Calculated properties

- orthorhombic CuGeO<sub>3</sub>, Te at the Ge position (Te<sub>Ge</sub>), 1 in every 6 substituted: hybrid DFT (HSE06) (remark: not the ground state) calculated widest DOS gap near the Fermi level E<sub>F</sub> 2.389 eV, calculated HOMO-LUMO energy gap ΔE<sub>HL</sub> 2.389 eV, total spin magnetic moment of the cell 6 Bohr magnetons, largest atomic spin magnetic moment 0.778 Bohr magnetons [experimental value: undoped CuGeO3 (Pmma): optical gap = 3.5 eV (roughly, at an unstated temperature, from the absorption edge)]
- ZrTiV<sub>3</sub>Ni [No. 160]: DFT (r2SCAN) heat of formation -0.12 eV atom⁻¹
- Y2Ni4GeP3 [P4mm]: DFT (r2SCAN) net magnetization 0.00 μB/atom
- MoCl<sub>3</sub> [No. 221]: DFT (r2SCAN) ρ 3.087 g/cc, mean NN distance 2.387 Å, unit-cell edge length a 4.774 Å, ⟨d<sub>NN</sub>⟩ (Cl site, 2-fold coordination) 2.387 Å [experimental value: MoCl3 (phase not stated): density = 3.74 g/cm³]
- Y<sub>10</sub>Ta<sub>4</sub>O<sub>25</sub> [No. 6]: hybrid DFT (HSE06) calculated band gap 4.93 eV
- Ba<sub>5</sub>Ag<sub>6</sub> [No. 65]: DFT (r2SCAN) optical absorption per unit volume of a small spherical particle in water between 400 and 700 nm 40 μm²/μm³, optical absorption per unit volume of a small spherical particle in water between 700 and 1350 nm 8.0 μm²/μm³
- rhombohedral Al<sub>4</sub>C<sub>3</sub>, free holes: HSE06 with spin–orbit coupling peak thermoelectric power factor per relaxation time at 300 K 16 ×10¹⁰ W/(m K² s), peak thermoelectric power factor per relaxation time at 600 K 33 ×10¹⁰ W/(m K² s), peak thermoelectric power factor per relaxation time at 900 K 51 ×10¹⁰ W/(m K² s)
- Ge3Te4 [R-3m]: the RPA on formation and cohesion (on r²SCAN's orbitals) formation energy from exact exchange plus RPA correlation (EXX+RPA) 0.03 eV atom⁻¹, RPA cohesive energy 2.90 eV atom⁻¹
- CsInBr3 [P-1]: r²SCAN+rVV10 abs(C<sub>Q</sub>) for In 263 MHz, highest ν<sub>NQR</sub>(In) 42.7 MHz
- Sc<sub>4</sub>RhIn<sub>3</sub> [No. 123]: DFT (r2SCAN) (remark: metallic, and in good metals electrons carry most of the heat) bulk/shear modulus ratio 2.04, P-wave velocity V<sub>P</sub> 4.67 km/s, transverse wave speed c<sub>T</sub> 2.54 km/s, Debye-averaged speed of sound 2.84 km/s, Debye temperature T<sub>D</sub> 306 K, glass limit of κ<sub>lat</sub> 0.71 W m⁻¹ K⁻¹
- Ir(111) (Fm-3m)/Nb<sub>2</sub>O<sub>5</sub>(100) (C2/c): r²SCAN+rVV10 with HSE06 band edges (remark: this method failed a lab check: a barrier's change between two metals on one substrate) electron Schottky barrier 0.96 eV, hole Schottky barrier 3.14 eV
- Re<sub>2</sub>N [No. 194]: DFT (r2SCAN) shear modulus 210 GPa, E 540 GPa, transverse contraction ratio 0.29, ρ 18.7 g/cc, bulk modulus −V(∂P/∂V) 416 GPa, universal anisotropy index A^U 0.09 [experimental value: bulk modulus = 401 GPa (powder, experimental bulk modulus from cited work)]
- CaCu<sub>2</sub>Au<sub>4</sub> [No. 139]: DFT (r2SCAN) calculated band gap 0.00 eV
- rhombohedral LaOF, N at the O position (N<sub>O</sub>): DD-RSH-CAM (3+/2+) triple donor level above the valence band 2.46 eV, (3+/2+) triple donor level below the conduction band 5.07 eV, acceptor ionization energy (0/1−) 3.49 eV, (0/1−) acceptor level below the conduction band 4.04 eV
- phase A (Mg<sub>7</sub>Si<sub>2</sub>O<sub>8</sub>(OH)<sub>6</sub>): DFT (r2SCAN) √⟨u_c²⟩ of Mg at 298 K 0.075 Å, r.m.s. amplitude of thermal vibration of Mg transverse to the c-axis at T = 298 K 0.074 Å, √⟨u_c²⟩ of H at 298 K 0.148 Å, r.m.s. amplitude of thermal vibration of H transverse to the c-axis at T = 298 K 0.139 Å, √⟨u_c²⟩ of Si at 298 K 0.056 Å, r.m.s. amplitude of thermal vibration of Si transverse to the c-axis at T = 298 K 0.062 Å
- CuSb(PO<sub>4</sub>)<sub>2</sub> [No. 11]: DFT (r2SCAN) EFG V<sub>zz</sub> (Cu) 11.9 ×10²¹ V/m², EFG asymmetry parameter η at the Cu site 0.97, abs(C<sub>Q</sub>) for Cu 63.2 MHz, highest ν<sub>NQR</sub>(Cu) 36.2 MHz, EFG V<sub>zz</sub> (Sb) 4.89 ×10²¹ V/m², EFG asymmetry parameter η at the Sb site 0.19
- Sr<sub>2</sub>Bi<sub>2</sub>O<sub>7</sub> [No. 74], interstitial H (H<sub>i</sub>): r²SCAN with HSE06 band edges donor ionization energy (1+/0) 0.01 eV
- LaAgOSe [No. 129]: DFT (r2SCAN) static ε<sub>r</sub> 21.9
- BaCa<sub>2</sub>Au<sub>2</sub> [No. 36]: DFT (r2SCAN) unscreened Drude plasma frequency ħω_p 2.41 eV, lowest principal unscreened plasma frequency 2.13 eV, ħω of the lowest plasmon 8.57 eV, plasmonic figure of merit −ε′/ε″ at 633 nm 1.2, solar absorptivity of the opaque material 35 %, VLT (10 nm film) 52 %
- NbW<sub>3</sub> [No. 123]: DFT (LDA) minimum optical phonon frequency ω<sub>min</sub> at the Γ point (imaginary modes negative) 149.9 cm-1
- Sc<sub>4</sub>NCl<sub>5</sub> [No. 12]: DFT (r2SCAN) CIELAB lightness 71, a* value -13, b* value 8, CIELAB chroma 16
- ScZr<sub>3</sub>Ge<sub>2</sub> [No. 115]: DFT (r2SCAN) (ρλ)_c 29.41 10⁻¹⁶ Ω m²
- CaLaCuSe3 [Pnma]: r²SCAN+rVV10 energy separation between the two highest valence bands 0.15 eV
- ScSnN<sub>2</sub> [No. 123]: PET-OMAD-S (machine-learned potential) elastic constant C<sub>44</sub> 76.30 GPa, polycrystalline Poisson's ratio ν (Hill average) 0.267, longitudinal wave speed c<sub>L</sub> in a polycrystal 6.734 km/s, transverse acoustic velocity v<sub>T</sub> in polycrystalline form 3.796 km/s, Debye temperature Θ<sub>D</sub> from the average sound velocity 542.9 K